First-principles data

TiGeO₃ [I4/m]; r2SCAN+U+rVV10; gap slope with pressure: -73.0 meV/GPa; calculated gap slope with log volume: 2.82 eV; calculated least direct gap slope with log volume: 2.82 eV; hydrostatic bulk modulus: 38.6 GPa
palladium scandium oxide Pd₂Sc₂O₇ [Fd-3m]; r2SCAN + spin-orbit coupling; undoped Seebeck coefficient (900 K): -645 μV/K
Li₂MgHfZrN₄ [P2/c]; DFT-r2SCAN; shear modulus: 129 GPa; Young's modulus: 307 GPa
8H-ZnS, under 6 GPa; Stillinger-Weber (force field); volume: 18.8 Å³/atom; vs lab value: ZnS (8-layer polytype, P63mc) at ambient pressure: volume = 19.71 Å³/atom (diffraction)
LaPO₄ (11-20) surface [P6₂22], top layer half a plane of O, then half a plane of O, half a plane of La₂P₂, half a plane of O, 2 O, half a plane of O and LaP; DFT-r2SCAN; outer atoms move out from slab middle (O): -0.11 Å
Ti-W-Mn compound TiWMn₄ [F-43m], titanium-site zirconium, on 1 of 4 sublattice sites; DFT-r2SCAN; substitution energy: 0.61 eV
BaCaGa4O8 [Imm2]; full matrix elements in PBEsol, on HSE06's bands; electron mobility from full matrix elements: 56 cm²/(V s)
Pt-Au-In compound Pt₂AuIn₂ [P4/mbm]; DFT-r2SCAN; mean Bader charge (Pt): -0.82 e; mean Bader charge (Au): -0.28 e; mean Bader charge (In): 0.96 e
HoGa2 [P6/mmm]; DFT-r2SCAN; states at the Fermi level: 0.35 per eV per atom
manganese cobalt germanide MnCo₂Ge [Fm-3m], germanium-site magnesium, on 1 of 8 sublattice sites; PBEsol+DMFT; largest lasting moment of a d shell in the paramagnet: 3.359 μB; largest instantaneous moment of a d shell: 3.546 μB
barium cobalt silicide BaCo₂Si [Pmmn]; DFT-r2SCAN; net moment: 0.77 μB/atom
Ga₄₀O₆₀ glass; r2SCAN+rVV10 (remark: a learned potential made the glass; this method failed its lab check; its conductivities tend to be low); Allen-Feldman thermal conductivity at 300 K: 0.930 W/(m K); thermal diffusivity at 300 K: 0.357 mm²/s
mercury zinc telluride HgZn₂Te₃ [Cc], hydrogen in an interstitial position; r2SCAN+rVV10 with HSE06 band edges; transition level above valence band (+1/-1): 1.04 eV; transition level below conduction band (+1/-1): 0.40 eV
Ca-Rh-Al compound CaRhAl₁₁ [C2/m]; DFT-r2SCAN; mean Bader charge (Ca): 1.33 e; mean Bader charge (Rh): -3.79 e; mean Bader charge (Al): 0.22 e
AgCuGeSe₃ [Cc]; DFT-HSE06; calculated least direct gap: 0.45 eV; calculated band gap with spin-orbit coupling: 0.40 eV; calculated least direct gap with spin-orbit coupling: 0.42 eV
magnesium copper oxide Mg₇CuO₈ [R-3m]; DFT-r2SCAN; net moment: 0.06 μB/atom
KBaScPoO6 [R-3m]; DFT-HSE06; calculated least direct gap: 3.14 eV
LiCuGeS₃ [P2₁/m]; r2SCAN+rVV10; energy above hull: 89 meV/atom; cohesive energy: 3.81 eV/atom; density: 3.39 g/cm³
NiC₄N₆ [P4₂/mnm]; r2SCAN and HSE06; electronic permittivity: 2.75; ionic permittivity: 0.70; refractive index: 1.66; birefringence: 0.425; reflectance below the gap: 0.061; electronic polarisability: 14.2 Å³ per formula unit
Y2S3 [Pnma], at 300 K; DFT-r2SCAN; frequency below which heat is carried in 100 nm grains (50%): 81 cm-1; frequency below which heat is carried in 100 nm grains (90%): 168 cm-1
bismuth gallium oxide Bi₃Ga₅O₁₂ [Ia-3d], gallium-site silicon, 24d site (0.38, 0, 0.25); DD-RSH-CAM (remark: further charges may be stable); transition level above valence band (+1/0): 4.56 eV; transition level below conduction band (+1/0): 0.59 eV
cesium mercury iodide Cs₂Hg₃I₈ [Cm]; BEEF-vdW; energy of formation: -0.70 eV/atom
ordered TiTe₁.₅S₀.₅ [Pm]; r2SCAN+rVV10; nearest neighbours (Ti–S): 2.41 Å; nearest neighbours (Ti–Te): 2.75 Å
calcium rhodium antimonide Ca₄Rh₇Sb₆ [Im-3m]; DFT-r2SCAN; mean Bader charge (Ca): 1.38 e; mean Bader charge (Rh): -0.68 e; mean Bader charge (Sb): -0.12 e